Simulation summary

Task: estimate the PBE+D3(BJ) result for a freestanding sheet of WMoSTe3 (No. 8) (2 layers) (remark: doubtful).
Answer: surface ionisation energy 5.1 eV

Task: estimate the r2SCAN result for HfTa2C3 (P-3m1).
Answer: lowest zone-centre optic mode frequency (negative when imaginary) 101.2 cm⁻¹, phonon-induced electrical resistivity parallel to the basal plane at 300 K 20.76 micro-ohm cm, ρph(300 K) along c 21.09 micro-ohm cm, EPC constant λ 0.660 and electronic mean free path at T = 300 K 5.492 nm

Task: estimate the r2SCAN+rVV10 result for KPbCl5 (No. 155).
Answer: average volume per atom 28 Å³/atom

Task: estimate the r2SCAN result for high-pressure rhombohedral KO3Cl.
Answer: calculated Eg^dir 5.587 eV
When KO3Cl (P21/m) is measured, the band gap is 8.0 eV (reflection and photoemission yield spectra).

Q: What does PBE give for Nb2WB2 (P4/mbm)?
A: The net spin moment is 0.0 μB per atom.

Q: What does PBEsol give for RbLuCdF6 (No. 147)?
A: The crystallographic density Dx is 6.30 g/cm3.

Q: What does r2SCAN+rVV10 give for copper germanium telluride (Cu2GeTe3) (No. 9)?
A: The crystallographic density Dx is 6.11 g/cm3, the decomposition energy ΔEd (compound minus competing phases) is 17 meV atom⁻¹ and the cohesive energy Ec is 3.40 eV per atom.
In the lab, Cu2GeTe3 (phase not stated) shows a density of 6.13 g/cm³ (300 K).

Q: What does PET-OMAD-S (machine-learned potential) give for MoP (P-6m2) (remark: without LO-TO splitting)?
A: The maximum zone-center phonon frequency (no LO-TO splitting) is 401 cm⁻¹.
In the lab, MoP (P-6m2) shows a highest zone-centre phonon of 409 cm⁻¹ (single crystal, Raman at room temperature).

Q: What does r2SCAN give for UNi2H6 (No. 191) (no spin)?
A: The average volume per atom is 7 Å³/atom.

Task: estimate the r2SCAN result for Fe2Pd4As (P-4m2).
Answer: highest magnetic moment on any atom 3.30 μB, net magnetization 0.00 T, Fermi-level spin polarization magnitude 0.0 % and energy by which FM order is favored over the best competing order -54 meV per magnetic atom

Task: estimate the r2SCAN result for ScV2B6 (No. 191).
Answer: modulus of rigidity (G) 241.9 GPa and Young's modulus of elasticity 551 GPa

Task: estimate the r2SCAN result for SnO2 (I4/m).
Answer: formation energy -1.8 eV per atom
When SnO2 (rutile, P42/mnm) is measured, the formation enthalpy is -138.8 kcal/mol, or -2.006 eV/atom.

Task: estimate the DD-r2SCANH with spin-orbit coupling result for Rb2SbCl2F3 (Cmc21).
Answer: bandgap difference (lowest direct − fundamental, DD-r2SCANH) 0.04 eV

Q: What does r2SCAN+rVV10 give for YBiO2Br2 (No. 129)?
A: The net spin moment is 0.0 μB per atom.

Q: What does PBEsol give for In8Al4P10SbAs (No. 8)?
A: The hole effective mass mh* harmonically averaged over directions is 0.189 m_e and the energy relative to the composition-weighted average of In4Al2P5As and In4Al2P5Sb in their Pm forms is 1.058 meV atom⁻¹.

Q: What does GW (G0W0@PBE) give for 2H-SnS2 (P-3m1) (-2.25% uniaxial strain along [1-100], other dimensions held)?
A: The calculated Eg^dir is 2.571 eV.
Experiment gives unstrained SnS2 (CdI2 type (C6), P-3m1) a smallest direct gap of 2.88 eV (direct transition, optical absorption).

Q: What does r2SCAN+rVV10 give for Cs2HgZnF6 (Fm-3m)?
A: The calculated Eg is 2.3 eV.

Q: What does r2SCAN give for PbBe2N2 (I4/mcm)?
A: The crystallographic density Dx is 6.87 g/cm3, the decomposition energy ΔEd (compound minus competing phases) is 341 meV atom⁻¹ and the cohesive energy Ec is 4.47 eV per atom.

Q: What does PBEsol give for c-boron nitride (-2.4% uniaxial strain along [110])?
A: The lowest zone-centre optic mode frequency (negative when imaginary) is 1048 cm⁻¹, the average κL at 300 K is 949.3 W/mK and the lattice thermal conductivity (κxx + κyy + κzz)/3 at 300 K with one isotope per element is 1966 W/mK.
When unstrained BN (zinc blende, F-43m) is measured, the thermal conductivity is 7.4 W/(cm K) (300 K, highest experimentally achieved).

Q: What does a calculation of effective masses (r2SCAN on HSE06's structure, without spin-orbit coupling) give for Pb2TiSnO6 (I4mm)?
A: The hole effective mass in the lightest direction is 0.57 m_e, the mh* along the heaviest direction is 1.57 m_e, the separation ΔE between the top valence band and the next lower band at the hole band edge is 0.33 eV, the minimum interband spacing to the next-higher band over near-edge electron states is 0.13 eV and the smallest energy separation to the next band among states near the valence band maximum is 0.25 eV.

Task: estimate the r2SCAN+D4 result for Nb2TeO7 (No. 14).
Answer: lowest optical phonon frequency at Γ 30 cm⁻¹, highest zone-centre vibrational frequency including the LO shift 946 cm⁻¹ and minimum principal static dielectric constant εs,min 15.30

Q: What does r2SCAN, of the electrons alone, at long wavelengths give for BaPdHfS3 (No. 63)?
A: The optical index n is 3.173 and the optical birefringence is 0.736.

Task: estimate the r2SCAN+U result for dilithium chromate (Li2CrO4) (No. 227).
Answer: formation energy -2.1 eV per atom
In the lab, Li2CrO4 (R-3) shows a formation enthalpy of -331.9 kcal/mol (298 K).

Q: What does r2SCAN give for NiSiSe (P213)?
A: The net spin moment is 0.0 μB per atom.

Task: estimate the r2SCAN result for SrMg3Si (P4/nmm).
Answer: intrinsic (phonon-limited) resistivity along the easy transport direction at 300 K 16.08 micro-ohm cm, resistivity anisotropy ρ_max/ρ_min 8.69, phonon contribution to the resistivity at 77 K (Ziman formula, r2SCAN meta-GGA) 3.09 micro-ohm cm, temperature coefficient of the phonon-limited resistivity at 300 K in r2SCAN 0.372 % per K, Drude relaxation time at 300 K (r2SCAN) 19.1 fs and ħω_p (r²SCAN) 3.35 eV

Task: estimate the PBE result for nickel(II) dichromate (NiCr2O7) (No. 4).
Answer: crystallographic density Dx 2.97 g/cm3, decomposition energy ΔEd (compound minus competing phases) -12 meV atom⁻¹ and cohesive energy Ec 5.03 eV per atom

Task: estimate the r2SCAN, for the best-conducting or the mean polarisation result for Zr5ZnSb3 (No. 193) (remark: above a zero of ε1 at 0.83 eV that is too damped to count).
Answer: Epl of the lowest plasmon mode (best-conducting or average polarization) 17.78 eV

Task: estimate the PBEsol result for IrCuAl2 (P4/mmm).
Answer: electron-phonon resistivity at 300 K 12 micro-ohm cm

Task: estimate the r2SCAN result for CrNiP (P-62m).
Answer: highest magnetic moment on any atom 2.88 μB, net magnetization 0.99 T, Fermi-level spin polarization magnitude 50 % and energy by which FM order is favored over the best competing order 59 meV per magnetic atom
In experiments on CrNiP (Pnma), the saturation moment per atom is 0.272 μB (polycrystal, 4.2 K, SQUID magnetometry).

Q: What does r2SCAN+rVV10 give for CsCuF4 (P4/mmm)?
A: The crystallographic density Dx is 4.89 g/cm3 and the cohesive energy Ec is 3.66 eV per atom.

Task: estimate the r2SCAN+rVV10 result for NiGeTe (No. 166).
Answer: average volume per atom 19 Å³/atom

Q: What does PBEsol give for rock-salt strontium sulphide (No. 225)?
A: The compression modulus is 53 GPa.
As measured, it has a bulk modulus of 58 GPa.